Calculated properties

formula & space group & case & theory & bulk modulus [GPa] & lab value \\
\hline
cubic AcMn2NaO6 & No. 225 & - & DFT-r2SCAN & 199 & - \\
SnSiC2 & P-4m2 & - & MACE-MPA-0+D3(BJ) (machine-learned potential) & 155 & - \\
orthorhombic Sc2BiF9 & No. 65 & - & DFT-PBEsol & 84 & - \\
α-ThSi2-type lanthanum disilicide & - & NSP calculation & DFT-r2SCAN & 82 & - \\
trigonal InScYN3 & No. 156 & - & DFT-PBEsol & 185 & - \\
Ru2P & Fm-3m & - & DFT-PBEsol & 271 & - \\
ilmenite cadmium titanate & No. 148 & - & DFT-PBEsol & 167 & CdTiO3 (phase not stated): bulk modulus 214 GPa \\
cubic ZnLa & No. 221 & pressurized to 6 GPa & DFT-PBEsol & 76 & - \\
CsI & Fm-3m & - & PET-OMAD-S (machine-learned potential) & 9 & CsI (cubic, Pm-3m): bulk modulus 13 GPa (polycrystal, 293 K) \\
cubic TiMo3 & No. 223 & - & DFT-PBEsol & 231 & - \\
trigonal AlBaSiH & No. 156 & -0.8% [0001] uniaxial strain & DFT-PBEsol & 54 & - \\
monoclinic Cr4AgTl3O14 & No. 15 & - & r2SCAN+rVV10 & 33 & - \\
orthorhombic OsTaGe & No. 46 & - & DFT-r2SCAN & 247 & - \\
monoclinic Ga2VO8P & No. 5 & - & r2SCAN+U & 12 & - \\
hexagonal Pt3NiSi2 & No. 189 & - & DFT-r2SCAN & 227 & - \\
monoclinic Be2CuNaO4 & No. 12 & - & r2SCAN+rVV10 & 84 & - \\
2H-tin disulfide & No. 164 & +1% (0001) biaxial strain & PBE+D3(BJ) & 34 & SnS2 (berndtite, P-3m1): bulk modulus 29 GPa (single crystal, linear P-V fit to 5 GPa, static compression) \\
NiAs-type MgS & P63/mmc & - & DFT-r2SCAN & 74 & MgS (Fm-3m): bulk modulus 78.9 GPa (powder, high-pressure equation of state) \\
tetragonal CuCaSe2 & No. 123 & - & SevenNet-l3i5 (machine-learned potential) & 48 & - \\
Zr3BiN & Cmcm & - & PET-OMat-S (machine-learned potential) & 109 & - \\
trigonal GaIn2As3 & No. 164 & - & DFT-PBEsol & 75 & - \\
triclinic AgLiB2O4 & No. 2 & - & r2SCAN+rVV10 & 60 & - \\
cubic Li2O (lithium oxide) & No. 225 & - & DFT-PBE & 80 & bulk modulus 89 GPa (room temperature or extrapolated to static limit) \\
orthorhombic Ga3ZnNiGd & No. 63 & - & r2SCAN+rVV10 & 100 & - \\